Simulation summary

With HSE06+D3(BJ), we obtain for orthorhombic P2OS2 in Cmc21 (fixed As2OS2 cell) a theoretical band-gap energy of 1.36 eV.

Calculations on tetragonal AgIn2AsS2 in I-4m2 with GW (G₀W₀@r²SCAN) yield a theoretical band-gap energy of 0.60 eV.

Calculations on monoclinic Zr2CuGe2 in C2/m with DFT (r2SCAN) yield a theoretical band-gap energy of 0.00 eV.

In experiments on MgZn5 (phase not stated), the band gap is 0 eV (metallic, no gap). With DFT (r2SCAN), we obtain for hexagonal MgZn5 in P-6m2 a theoretical band-gap energy of 0.00 eV.

With hybrid DFT (HSE06), we obtain for monoclinic C4H7BrINS2 in Cc a theoretical band-gap energy of 3.44 eV.

With r²SCAN+SOC, we obtain for a (11-20)-oriented surface of hexagonal ScPdGa in P-6m2 (film 10.9 angstroms in thickness) a theoretical band-gap energy of 0.00 eV.

With hybrid DFT (HSE06), we obtain for trigonal NaLaNiH6 in P3m1 a theoretical band-gap energy of 1.87 eV.

With optB88-vdW, we obtain for orthorhombic Cd2Ag3 in Immm a theoretical band-gap energy of 0.00 eV.

Calculations on monoclinic Co4PdNi in Cm with hybrid DFT (HSE06) yield a theoretical band-gap energy of 0.00 eV.

With r²SCAN+rVV10, we obtain for monoclinic CdPSe2S in C2/m a theoretical band-gap energy of 1.76 eV.

Measurements on MgTe (F-43m) find a band gap of 3.6 eV. Calculations on MgTe in Fm-3m with DFT (PBEsol) yield a theoretical band-gap energy of 0.38 eV.

Calculations on AgCu5F12 in P-1 with hybrid DFT (HSE06) yield a theoretical band-gap energy of 2.74 eV.